First-principles data

r2SCAN predicts that Hf$_{3}$Zr$_{3}$FeTe$_{2}$ in P$\bar{6}$2m has a sizes of spin moments (with spin-orbit coupling, Fe) of 1.61 μB and a net spin moment (with spin-orbit coupling) of 1.69 μB per formula unit. r2SCAN predicts that Na$_{4}$BeAlSi$_{4}$O$_{12}$Cl in I$\bar{4}$ has a vibrational free energy (50 K) of 86 meV/atom, a vibrational free energy (100 K) of 85 meV/atom, a vibrational free energy (200 K) of 77 meV/atom, a vibrational free energy (298 K) of 62 meV/atom, a vibrational free energy (600 K) of -15 meV/atom and a vibrational free energy (1000 K) of -169 meV/atom. r2SCAN predicts that Pr2Ni3Ge5 in Ibam has a unscreened plasma energy of free electrons of 3.32 eV, a least unscreened plasma energy over polarisations of 2.53 eV, a lowest plasmon of 16.13 eV, a sunlight absorbed by an opaque piece of 43 %, a daylight through a 10 nm film of 24 % and a width of hyperbolic range of 0.00 eV. r2SCAN with HSE06 band edges predicts that crystalline HfAlN2 on amorphous ZrO2 (remark: a learned potential made the glass; doubtful) has a hole barrier of 4.371 eV. r2SCAN gives the 119Sn Mössbauer spectrum of Ca8Zn2Sn in Imm2 an isomer shift against CaSnO3 or SnO2 (Sn) of 1.86 mm/s, a quadrupole splitting (Sn) of 0.28 mm/s, a field gradient Vzz (Sn) of -3.22 ×10²¹ V/m² and a field gradient's asymmetry (Sn) of 0.44. r2SCAN predicts that La$_{3}$Y in I4/mmm has a nearest neighbours (La–La) of 3.71 Å and a nearest neighbours (La–Y) of 3.71 Å. r2SCAN+rVV10 predicts that Pnma ScAlO3(001) on P21/m HfS3(001) has a work of separation of 0.42 J/m², a shortest distance across of 2.94 Å and an interface dipole of 0.83 eV. MS0 predicts that a neutral vacant hafnium site (site 3 of 3) in Hf$_{3}$Nb$_{3}$TiC$_{7}$ in Cm (pure-element reservoirs, 42-atom supercell) (remark: doubtful: it includes the strain energy of another functional's geometry) has a formation energy of 7.92 eV. PBE gives bcc Rb a volume of 91.1 Å³/atom. Experiment gives it a volume of 88.23 Å³/atom (77 K, diffraction). PBEsol gives Sc$_{4}$FePt in P4/mmm a density of 6.208 g/cm³, a mean distance to the nearest neighbour of 2.721 Å, a lattice constant a of 3.154 Å and a mean distance from the Pt site to its 8 nearest neighbours of 2.776 Å. r2SCAN+U gives brown phase BaNd$_{2}$CuO$_{5}$ a mean Bader charge (Ba) of 1.55 e, a mean Bader charge (Nd) of 2.13 e, a mean Bader charge (Cu) of 1.02 e and a mean Bader charge (O) of -1.37 e. PBEsol gives LiTiIrSi in F$\bar{4}$3m an elastic constant C44 of 142.6 GPa, a Poisson's ratio (Hill average) of 0.270, a longitudinal speed of sound in a polycrystal of 6.031 km/s, a transverse speed of sound in a polycrystal of 3.385 km/s and an elastic Debye temperature of 476.6 K. HSEsol gives La$_{2}$ZnO$_{2}$Te$_{2}$ in P$\bar{4}$m2 a formation energy of -2.45 eV/atom. r2SCAN+rVV10 predicts that InSiTe$_{3}$ in C2/m has a bulk over shear modulus of 1.77, a longitudinal sound speed of 2.88 km/s, a transverse sound speed of 1.64 km/s, a mean sound speed of 1.82 km/s, a Debye temperature of 171 K and a minimum lattice thermal conductivity of 0.34 W/(m K). r2SCAN predicts that Sc$_{3}$Os$_{2}$Al in P4/mmm has a reflectance (450 nm) of 48 %, a reflectance (550 nm) of 47 %, a reflectance (633 nm) of 46 % and a reflectance (650 nm) of 46 %. r2SCAN+rVV10 predicts that CsRb2CuO2 in I4/mmm has an energy above hull of 35 meV/atom, a cohesive energy of 3.19 eV/atom and a density of 4.47 g/cm³. DD-r2SCANH with spin-orbit coupling gives BiAsS3 in Pnma an excess of the least direct gap over the band gap by DD-r2SCANH of 0.01 eV. r2SCAN+rVV10 gives Mn$_{2}$Ga$_{2}$S$_{5}$ in P$\bar{3}$m1 a mean on site force constant (Mn) of 77 N/m, a mean on site force constant (Ga) of 179 N/m and a mean on site force constant (S) of 132 N/m. r2SCAN predicts that InSe$_{2}$O$_{5}$F in C222$_{1}$ has a mean Bader charge (In) of 2.13 e, a mean Bader charge (Se) of 2.14 e, a mean Bader charge (O) of -1.13 e and a mean Bader charge (F) of -0.77 e. r2SCAN gives Fe$_{5}$Al$_{4}$ in I4/mmm a magnetisation of 1.25 T and a spin polarisation at Fermi level of -40 %. HSE06 gives Mg$_{2}$Sc$_{2}$Pd$_{5}$Pt$_{7}$ in I$\bar{4}$2m a formation energy of -0.89 eV/atom. HSE06 with spin–orbit coupling predicts that hole transport in YScN$_{2}$ in R$\bar{3}$m has a Seebeck coefficient at 300 K (doping 1e+18 per cm³) of 466 μV/K, a Seebeck coefficient at 300 K (doping 1e+19 per cm³) of 279 μV/K, a Seebeck coefficient at 300 K (doping 1e+20 per cm³) of 132 μV/K and a Seebeck coefficient at 300 K (doping 1e+21 per cm³) of 36 μV/K. r2SCAN predicts that EuPd$_{3}$ in Pm$\bar{3}$m has a plasma frequency of 2.83 eV, a rms Fermi velocity of 1.70 ×10⁵ m/s and a resistivity times mean free path of 15.0 ×10⁻¹⁶ Ω m². HSE06 predicts that the chlorine-aluminum pair (Cl$_\text{S}$–Al$_\text{Zn}$) in zinc-blende ZnS (remark: Al_Zn–Cl_S(+2) is lower with its parts further apart) has a metastable transition level above valence band (+2/+1) of 2.81 eV and a metastable transition level below conduction band (+2/+1) of 0.57 eV.